- magnesium zinc selenide MgZnSe2 (Cm, #8): PET-OMAD-S (machine-learned potential) average linear CTE at 300 K 4.913 10⁻⁶/K, thermodynamic Grüneisen parameter γth at 300 K 0.490, constant-pressure heat capacity at 300 K 93.64 J/(mol K), S at 298.15 K 143.00 J/(mol K)
- magnesium oxide (MgO) (Fm-3m, #225): PET-OMAD-S (machine-learned potential) average linear CTE at 300 K 10.94 10⁻⁶/K, thermodynamic Grüneisen parameter γth at 300 K 1.603, constant-pressure heat capacity at 300 K 37.92 J/(mol K), S at 298.15 K 27.68 J/(mol K) [measured: linear thermal expansion coefficient 11 10⁻⁶/K (polycrystal, 293 K), Grüneisen parameter 1.54 (NaCl structure, thermodynamic), heat capacity 37.2 J/(mol K) (300 K), standard entropy 6.55 cal/(mol K) (298 K, heat capacity integration)]
- aluminum indium nitride AlInN2 (Cm, #8): PBEsol average linear CTE at 300 K 3.387 10⁻⁶/K, thermodynamic Grüneisen parameter γth at 300 K 0.728, constant-pressure heat capacity at 300 K 70.96 J/(mol K), S at 298.15 K 66.96 J/(mol K)
- rock-salt zirconium monoboride (ZrB) (Fm-3m, #225): PBEsol average linear CTE at 300 K 5.673 10⁻⁶/K, thermodynamic Grüneisen parameter γth at 300 K 1.214, constant-pressure heat capacity at 300 K 41.50 J/(mol K), S at 298.15 K 41.20 J/(mol K)